Simulation summary

W3Zn2CdGa6 (Fmmm) by PET-OMAD-S (machine-learned potential) => volume per atom 15 Å³/atom
Ge1 Pb3 Sn2 (#156) by r2SCAN => volume per atom 36 Å³/atom
Be5 F20 Hg2 Mg3 (#88) by r2SCAN => volume per atom 10 Å³/atom
Be1 Cd1 Hg2 Te4 (#82) by CAM-B3LYP => volume per atom 32 Å³/atom
Ac2 Fe1 O6 Sn1 (#14) by r2SCAN+U => volume per atom 14 Å³/atom
Ag1 Ba1 Cu1 (#38) by PBEsol => volume per atom 26 Å³/atom
Cl7 Cs2 Pa1 (#15) by r2SCAN+rVV10 => volume per atom 31 Å³/atom
Gd2 O4 Sn1 (#62) by r2SCAN+rVV10 => volume per atom 17 Å³/atom
Ag2 Cu2 Pd3 (#12) by r2SCAN => volume per atom 15 Å³/atom
Al1 C1 Hf2 In1 (#123) by rMS-RPBEl => volume per atom 17 Å³/atom
P14 Sn1 Zn1 (#62), -3% strain applied along the [010] axis by r2SCAN => volume per atom 21 Å³/atom
InAl3As3P (Amm2) by r2SCAN => volume per atom 24 Å³/atom
Sc3SbTe3 (I4132) by r2SCAN+rVV10 => volume per atom 28 Å³/atom
Ca1 Cu9 In2 (#166) by r2SCAN => volume per atom 15 Å³/atom
Ge1 Se4 Sn3 (#160), +0.5% strain applied along the [0001] axis by r2SCAN => volume per atom 27 Å³/atom
thallium(I) telluride (#15) by r2SCANh => volume per atom 35 Å³/atom [expt.: volume = 32.68 Å³/atom (293 K, diffraction)]
F8 Na2 Pu1 Th1 (#119) by r2SCAN => volume per atom 15 Å³/atom
YIrH6 (R-3m) by r2SCAN => volume per atom 8 Å³/atom
Al11 N1 O15 (#1) by r2SCAN => volume per atom 9 Å³/atom
S2 Sc2 Se1 (#71), +2% strain applied along the [001] axis by PBEsol => volume per atom 22 Å³/atom
As7 In8 Sb1 (#146), +1.5% strain applied along the [11$\bar{2}$0] axis by SevenNet-0 (machine-learned potential) => volume per atom 28 Å³/atom
Ca1 Ga1 Mg1 Pt2 (#119) by r2SCAN => volume per atom 19 Å³/atom
Ba2Zn3Ga4Ge (P-4m2) by r2SCAN => volume per atom 22 Å³/atom
B1 Co1 Mo1 (#62) by r2SCAN => volume per atom 10 Å³/atom [expt.: volume = 10.39 Å³/atom (diffraction)]
F3 Li1 Pb1 (#160) by r2SCAN => volume per atom 12 Å³/atom
Al1 B2 Ga1 N4 (#6), under biaxial strain of -3% in the (010) plane by r2SCAN-L => volume per atom 8 Å³/atom
Ga1 Se2 (#2) by r2SCAN+rVV10 => volume per atom 26 Å³/atom
Lu$_2$Ru$_{1.5}$Ti$_{0.5}$O$_7$ (#227), random solid solution by r2SCAN => volume per atom 12 Å³/atom
Hf2 S3 Se3 Zr1 (#156) by HSE06+D3(BJ) => volume per atom 23 Å³/atom
Ni1 Rh1 Sc1 (#74) by r2SCAN => volume per atom 15 Å³/atom
TlGeAsO4 (P21/m) by r2SCAN+rVV10 => volume per atom 18 Å³/atom
TiSiC2 (P3m1), at 6 GPa by r2SCAN => volume per atom 11 Å³/atom